[r2SCAN] Ba2Au3Ga6 in No. 189: interband ε2 (3 eV) = 12, interband ε2 (5 eV) = 5.0
[HSE06] Pt2CuAs in No. 225: lowest optical phonon at the zone centre (negative if imaginary) = 94.16 cm⁻¹
[HSE06] alpha-quartz SiO2 in No. 154, complex formed by C incorporated on the Si sublattice and a Cu interstitial defect (remark: C_Si–Cu_i can rearrange into a lower defect): binding energy (positive if they attract) (C_Si(0) + Cu_i(+2) → C_Si–Cu_i(+2)) = 0.74 eV, binding energy (positive if they attract) (C_Si(0) + Cu_i(+1) → C_Si–Cu_i(+1)) = 0.26 eV, binding energy (positive if they attract) (C_Si(0) + Cu_i(0) → C_Si–Cu_i(0)) = 1.79 eV
[r2SCAN+rVV10] ScGeSbS4 in R3m: energy of formation = -0.9 eV per atom
[r2SCAN+rVV10] NiAl2Se4 in No. 164: density = 4.51 g/cm³, energy above competing phases = 10 meV/atom, cohesive energy = 4.12 eV/atom
[r2SCAN] MnRh3Zn3 in No. 166: volume = 15 Å³ per atom
[r2SCAN+rVV10] Re(0001) on top of InSe(0001) (P-6m2) (remark: this method failed a lab check: work of separation): work of separation = 0.943 J/m²
[r2SCAN] La3Si in No. 63: energy of formation = -0.5 eV per atom
[HSE06] Na3Y2NpS6 in C2/m: calculated least direct gap = 2.15 eV
[r2SCAN] NH4GaBP2O8(OH) in No. 14: gap slope with pressure = 93.7 meV/GPa, calculated gap slope with log volume = -4.07 eV, calculated least direct gap slope with log volume = -3.98 eV, hydrostatic bulk modulus = 43.4 GPa
[r2SCAN] Li2Ti2O5 in C2/m: quadrupole coupling size (Ti) = 16.9 MHz, highest NQR line (Ti) = 3.25 MHz
[r2SCAN] Y2Ir3ZnGe4 in P-4m2: elastic constant (C11) = 193 GPa, elastic constant (C12) = 106 GPa, elastic constant (C13) = 133 GPa, elastic constant (C33) = 224 GPa, elastic constant (C44) = 35.4 GPa, elastic constant (C66) = 17.7 GPa
[r2SCAN] HfMo in No. 74: mean Bader charge (Hf) = 0.99 e, mean Bader charge (Mo) = -0.99 e
[HSE06+D3] Bi2CoSnO6 in No. 14: calculated least direct gap = 3.80 eV, density = 9.24 g/cm³
[HSE06] Nb3MoSeS7 in No. 160: calculated band gap = 0.0 eV
[r2SCAN+rVV10] CsRb2VSe4 in No. 121: energy above hull = 72 meV/atom, cohesive energy = 3.49 eV/atom, density = 3.95 g/cm³
[PET-MAD-S 1.6 (machine-learned potential)] Ag5Al in No. 123, at p = 3 GPa: lowest optical phonon at the zone centre (negative if imaginary) = 64.93 cm⁻¹
[r2SCAN] beta-MgMoO4, (001) plane strained biaxially by -1.5%: volume = 13 Å³ per atom [lab value: unstrained MgMoO4 (C2/m): volume = 13.23 Å³/atom (293 K, diffraction)]
[r2SCAN] CaAg3Pd4O12 in Im-3 (remark: metallic, and in good metals electrons carry most of the heat): bulk over shear modulus = 3.52, longitudinal sound speed = 6.09 km/s, transverse sound speed = 2.76 km/s, mean sound speed = 3.12 km/s, Debye temperature = 414 K, minimum lattice thermal conductivity = 1.3 W/(m K)
[r2SCAN] Ti2Pt2In in No. 127: energy of formation = -0.9 eV per atom
[r2SCAN] Ag2GaAl4 in R-3m, Zn substituting for Ag, 1 in 8: density of states within about 0.4 eV of the Fermi level = 0.305 states/eV per atom
[r2SCAN] Zr2RhPt in No. 38: shear modulus = 43.1 GPa, Young's modulus = 119 GPa, Poisson ratio = 0.38, density = 10.7 g/cm³, hydrostatic bulk modulus = 169 GPa, universal anisotropy index = 0.97
[r2SCAN+rVV10] BiSiSe3 in No. 148, for T = 600 K: frequency below which heat is carried (50%) = 24 cm-1, frequency below which heat is carried (90%) = 69 cm-1
[r2SCAN] Ni12Pt3Al in No. 123: net moment = 0.6 μB per atom
[r2SCAN+rVV10] Rb2AgHCl6 in No. 14: energy of formation = -1.3 eV per atom
[DD-RSH-CAM] Cu6SnWSe8 in No. 216, Sn-on-Cu antisite (remark: further charges may be stable): transition level above valence band (+1/0) = 1.43 eV, transition level below conduction band (+1/0) = 0.02 eV
[RPBE] FeB-type TiSi: energy of formation = -0.7 eV per atom [lab value: formation enthalpy = -39.2 kcal/mol (orthorhombic)]
[r2SCAN+rVV10] InGaHfCl6 in No. 149: electrons per atom (filled shells, In 5s) = 1.9, band centre from the valence band top (filled shells, In 5s) = -1.93 eV, electrons per atom (filled shells, In 5p) = 0.7, electrons per atom (filled shells, Ga 4s) = 2.0, band centre from the valence band top (filled shells, Ga 4s) = -2.51 eV, electrons per atom (filled shells, Ga 4p) = 0.8
[HSE06+SOC] AuGe2S2 in No. 12: undoped Seebeck coefficient (third, 300 K) = 34 μV/K, undoped Seebeck coefficient (third, 600 K) = 58 μV/K, undoped Seebeck coefficient (third, 900 K) = 65 μV/K
[PBEsol] AuCuIn2Te4 in No. 121, cell parameters taken from AgCuIn2Te4 (remark: without LO-TO splitting): top optical phonon = 173 cm⁻¹
[r2SCAN+rVV10] PbICl in No. 62: energy above hull = 0.0 meV/atom, cohesive energy = 3.06 eV/atom, density = 6.79 g/cm³, formation energy with spin-orbit coupling = -1.000 eV/atom
[r2SCAN+rVV10] Rh(001)/TiAl-terminated antiperovskite-type Ti3AlC(111) (remark: this method failed its lab check): work of separation = 6.20 J/m², work of adhesion (at most twice the metal's surface energy) = 6.15 J/m², contact angle = 0 degrees